{"formula": "C54 TiSi2", "case": "+2% equibiaxial strain in (010), other strain components zero", "xc": "r2SCAN", "phonon-limited resistivity at 300 K [μΩ cm]": 13, "observed": "unstrained TiSi2 (Fddd): resistivity = 16.9 μΩ cm (293 K)"}
{"formula": "cubic W", "sg": "Im-3m, No. 229", "xc": "r2SCAN", "phonon-limited resistivity at 300 K [μΩ cm]": 5, "observed": "resistivity = 5.65 μΩ cm (bcc, 293 K)"}
{"formula": "MoRu2", "sg": "P-6m2", "xc": "PBEsol", "phonon-limited resistivity at 300 K [μΩ cm]": 17}
{"formula": "TaZr2W3C3", "sg": "P3m1", "xc": "r2SCAN", "phonon-limited resistivity at 300 K [μΩ cm]": 45}
{"formula": "tetragonal Al1 Cu1 Pt2", "sg": "P4/mmm, No. 123", "xc": "r2SCAN", "phonon-limited resistivity at 300 K [μΩ cm]": 11}
{"formula": "Sr4Pd5P5", "sg": "Cmcm", "xc": "PBEsol", "phonon-limited resistivity at 300 K [μΩ cm]": 40}
{"formula": "ScAg2Al", "sg": "Fm-3m", "xc": "r2SCAN", "phonon-limited resistivity at 300 K [μΩ cm]": 18}
{"formula": "HfTiSi", "sg": "I4/mmm", "xc": "PBEsol", "phonon-limited resistivity at 300 K [μΩ cm]": 32}
{"formula": "Sc2MgIr4Ga", "sg": "P4/mmm", "xc": "r2SCAN", "phonon-limited resistivity at 300 K [μΩ cm]": 6}
{"formula": "tetragonal V2O(PO4)", "xc": "PBEsol", "phonon-limited resistivity at 300 K [μΩ cm]": 300}
{"formula": "fluorite PaO2", "xc": "PBEsol+SOC", "phonon-limited resistivity at 300 K [μΩ cm]": 48}
{"formula": "La12Ni6Zn", "sg": "Im-3", "xc": "r2SCAN", "phonon-limited resistivity at 300 K [μΩ cm]": 280}
{"formula": "rhombohedral Ga1 La1 Ni1 Zn1", "sg": "R3m, No. 160", "xc": "PBEsol", "phonon-limited resistivity at 300 K [μΩ cm]": 77}
{"formula": "1T-TiTe2", "xc": "r2SCAN", "remark": "relaxed again to a volume 9% larger than its try's", "phonon-limited resistivity at 300 K [μΩ cm]": 88, "observed": "resistivity = 439 μΩ cm (single crystal, 295 K)"}
{"formula": "hexagonal Ba1 Cu4 La1", "sg": "P6/mmm, No. 191", "xc": "r2SCAN", "phonon-limited resistivity at 300 K [μΩ cm]": 36}
{"formula": "cubic In7 Pt3", "sg": "Im-3m, No. 229", "xc": "PBEsol+SOC", "phonon-limited resistivity at 300 K [μΩ cm]": 16}